r2SCAN+rVV10 gives a-HfO2–TiO2–SiO2–Al2O3 (45.4 mol% HfO2, 25.9 mol% TiO2, 20.5 mol% SiO2, 8.1 mol% Al2O3) (remark: a learned potential made the glass; this method failed its lab check; its conductivities tend to be low) a κ at 300 K in the Allen-Feldman model of 0.803 W/m-K and an α(300 K) of 0.335 mm²/s. PBEsol predicts that alpha-ThSi2 has an average volume per atom of 20.0 Å³/atom. Measurements on it find a volume of 20.35 Å³/atom (diffraction). r2SCAN gives the 155Gd Mössbauer spectrum of Ag4 Gd1 Y3 (P4/mmm) a Gd Mössbauer isomer shift with respect to a source in SmPd3 of 0.16 mm/s, an eQV_zz(Gd) of -1.16 mm/s, a Gd-site Vzz of -2.64 ×10²¹ V/m² and a Gd quadrupolar asymmetry parameter ηQ of 0.00. LDA gives mercury substituting for boron (site 1 of 2) in Al3 As6 B2 In1 (P1) (substituted fraction x = 1/4) (remark: doubtful: it includes the strain energy of another functional's geometry) a substitution energy of -0.87 eV. r2SCAN+rVV10 predicts that P2 S6 Zn2 (R-3) has a formation enthalpy of -0.53 eV per atom. r2SCAN gives Ge2 Ir1 (P6/mmm) a theoretical density of 11.68 g cm⁻³, an avg. NN distance rNN of 2.645 Å, a cell length a of 4.472 Å, a c of 2.771 Å and a shortest Ir nearest-neighbor distance of 2.771 Å. r2SCAN gives Bi1 Hf1 Zr1 (Pnma) a Hf 5d partial density of states at the Fermi level per eV per Hf atom of 0.76, a Zr 4d partial density of states at the Fermi level per eV per Zr atom of 0.74, a Bi 6s partial density of states at the Fermi level per eV per Bi atom of 0.010 and a Bi 6p partial density of states at the Fermi level per eV per Bi atom of 0.085. r2SCAN predicts that Bi1 Mg1 Mn1 O6 (P-1) has a B0 of 129 GPa. MS2 predicts that Al3 Hf1 Ti2 Zr1 (Amm2) (remark: doubtful: it includes the strain energy of another functional's geometry) has a formation energy referenced to the P6/mmm phases of Hf2Ti2Al3 and Zr2Ti2Al3 of 0.805 meV atom⁻¹. HSE06 with spin–orbit coupling predicts that holes in F6 In1 Sc1 Sn1 (P3m1) (remark: The holes are so heavy that they may hop rather than move in bands, which the calculation assumes) has a Seebeck coefficient at 300 K and a carrier concentration of 1e+18 cm⁻³ of 731 μV K⁻¹, a Seebeck coefficient at 300 K and a carrier concentration of 1e+19 cm⁻³ of 533 μV K⁻¹, a Seebeck coefficient at 300 K and a carrier concentration of 1e+20 cm⁻³ of 336 μV K⁻¹ and a Seebeck coefficient at 300 K and a carrier concentration of 1e+21 cm⁻³ of 145 μV K⁻¹. r2SCAN+rVV10 with HSE06 band edges gives In on Cd's site in Ag2CdSiSe4 (I-42m) (in the growth that favours it most) (remark: further charges may be stable) a formation energy for EF in the middle of the band gap of 0.39 eV. r2SCAN predicts that Ca2LaPt2 (P21/m) has an average volume per atom of 27.9 Å³/atom. LAK gives ordered Ti2In0.5Al0.5 (P-6m2) a formation enthalpy of -0.21 eV per atom. r2SCAN with spin–orbit coupling gives holes in Bi1 In1 Pt2 Ti2 (I-42d) (remark: The undoped crystal's own electrons and holes change the coefficient by 10 μV/K or more up to 10¹⁸ per cm³ at 600 K and up to 10¹⁹ at 900 K, and the second set's often at heavier doping and lower temperature too. Those values hang on the gap, and on giving electrons and holes the same relaxation time) a Seebeck coefficient at 900 K and a carrier concentration of 1e+18 cm⁻³ of 219 μV K⁻¹, a Seebeck coefficient at 900 K and a carrier concentration of 1e+19 cm⁻³ of 383 μV K⁻¹, a Seebeck coefficient at 900 K and a carrier concentration of 1e+20 cm⁻³ of 352 μV K⁻¹ and a Seebeck coefficient at 900 K and a carrier concentration of 1e+21 cm⁻³ of 164 μV K⁻¹. r2SCAN with HSE06 band edges predicts that a Sb gate electrode on amorphous SiO2 (remark: a learned potential made the glass; doubtful) has a p-type Schottky barrier of 5.141 eV. WC predicts that Ca2 Mg1 Se3 (Immm) (remark: doubtful: it includes the strain energy of another functional's geometry) has a formation enthalpy of -1.89 eV per atom.